Simulation summary

compound & space group & system & theory & remark & result & observed \\
\hline
monoclinic GeWO$_4$ & P2/c & - & r2SCAN+D4 & - & density 6.46 g/cm³; energy above competing phases 149 meV/atom & - \\
SiO2: α-quartz with 1 N, 2 Na and 2 H added, and 1 O removed, in charge state +1, structure f29315 & - & - & our DFT code (PBEsol) & - & energy from the start -0.28 eV & - \\
NiAs-type PdTe & - & - & PBEsol & - & resistivity from phonons at 300 K (in the basal plane) 25.45 μΩ cm; resistivity from phonons at 300 K (along c) 16.94 μΩ cm; electron-phonon coupling constant λ 0.642 & resistivity 61.7 μΩ cm (NiAs-type hexagonal, single crystal, 300 K, four-probe resistivity), electron–phonon coupling constant 0.7 (polycrystal, by McMillan's formula, McMillan formula from Tc and a Debye temperature of 200 K) \\
tetragonal Ir$_4$CeB$_4$ & P4$_2$/n & - & PBE & - & net moment 0.0 μB/atom & - \\
MoSeTe & - & two-dimensional structure, two monolayers stacked with a 180° twist, tellurium above molybdenum & r²SCAN & - & calculated smallest direct gap 0.880 eV & - \\
rhombohedral Bi$_2$Cs$_3$F$_9$ & R-3m & - & r2SCAN+rVV10 & - & volume 25 Å³/atom & - \\
GaAlAsSb & R3m & - & SevenNet-l3i5 (machine-learned potential) & - & elastic constant C44 21.65 GPa & - \\
cubic Al$_2$AgCo & Fm-3m & - & r²SCAN & - & energy of formation -0.1 eV/atom & - \\
geikielite (MgTiO3) & R-3 & - & PBEsol & doubtful & mean electron mass 3.60 m_e & - \\
InAs-based alloy (GaAs fraction: 47%, dopant: Be, doping level: 10^19.3/cm³, growth temp.: 500 °C, anion share: 0.8) & - & - & VASP (PBEsol) & - & log10 of the holes per cm³ 19.30; acceptor level 0.0173 eV; log10 of the solubility per cm³ 19.87; supersaturation -0.186 eV & - \\
monoclinic CrOF$_2$ & Cc & - & r2SCAN+U & - & density 4.05 g/cm³; energy above competing phases 107 meV/atom & - \\
rhombohedral BiTlS$_2$ & R-3m & - & PBEsol & without LO-TO splitting & top optical phonon 237 cm-1 & - \\
monoclinic SbH$_2$SCl$_3$ & P2$_1$/m & - & r2SCAN+D4 & - & calculated least direct gap 3.27 eV & - \\
Ba1 Ca1 O6 Ti2 & P4mm, tetragonal & biaxially strained by -3% in the (001) plane & HSEsol & - & calculated smallest direct gap 4.019 eV & - \\
LaH2S2Cl & P21/m & - & HSE06 & - & calculated band gap 3.8 eV & - \\
NbBC & Cmcm & - & r²SCAN & - & density 6.77 g/cm³; cohesive energy 7.11 eV/atom; states at Fermi level 0.22 per eV per atom & - \\